Q: What does r2SCAN+rVV10 give for monoclinic C5H9Br4FeN2 [P2_1, #4]?
A: The largest spin moment within a sphere is 3.77 μB, the mean spin splitting in the top 1 eV of filled states is 0.008 eV, the mean spin splitting in the bottom 1 eV of empty states is 0.00 eV and the best other order less best altermagnet is -0.6 meV per magnetic atom.

Task: estimate the r2SCAN+U result for FeV(P2O7)2 [P1].
Answer: largest spin moment within a sphere 4.09 μB

Task: estimate the r2SCAN+U+rVV10 result for orthorhombic FeBrCl2 [Imma, #74].
Answer: largest spin moment within a sphere 3.91 μB

Q: What does DFT-r2SCAN give for Ti2PdCu3 [C2/c]?
A: The largest spin moment within a sphere is 0.35 μB, the mean spin splitting in the top 1 eV of filled states is 0.028 eV, the mean spin splitting in the bottom 1 eV of empty states is 0.032 eV and the best other order less best altermagnet is 0.0 meV per magnetic atom.

Q: What does DFT-r2SCAN give for tetragonal BiAmV2O8 [I-4m2, #119]?
A: The largest spin moment within a sphere is 5.43 μB.

As measured, CrN (phase not stated) has an ordered moment of 2.4 μB (for Cr, 77 K).
Q: What does DFT-r2SCAN give for tetragonal chromium nitride (CrN) [I4/m, #87]?
A: The largest spin moment within a sphere is 1.58 μB and the best other order less best altermagnet is -164 meV per magnetic atom.

Q: What does r2SCAN+rVV10 give for orthorhombic Rb2MnS2 [Ibam, #72]?
A: The largest spin moment within a sphere is 4.07 μB.

Task: estimate the r2SCAN+U+rVV10 result for triclinic RbCrCl3 [P-1, #2].
Answer: largest spin moment within a sphere 3.42 μB

Q: What does DFT-r2SCAN give for MgVO(AsO4) [P212121]?
A: The largest spin moment within a sphere is 1.44 μB and the best other order less best altermagnet is -0.7 meV per magnetic atom.

Experimentally, YbMn6Ge6 (P6/mmm) has an ordered moment of 1.78 μB (for Mn, 300 K, neutron powder diffraction).
Q: What does DFT-r2SCAN give for orthorhombic YbMn6Ge6 [Amm2, #38]?
A: The largest spin moment within a sphere is 3.34 μB.

Q: What does r2SCAN+rVV10 give for MnZrTe3 [P21/m]?
A: The largest spin moment within a sphere is 4.34 μB.

Measurements on FeBr2 (P-3m1) find an ordered moment of 3.9 μB (for Fe).
Task: estimate the r2SCAN+U+rVV10 result for FeBr2 [C2/m].
Answer: largest spin moment within a sphere 3.64 μB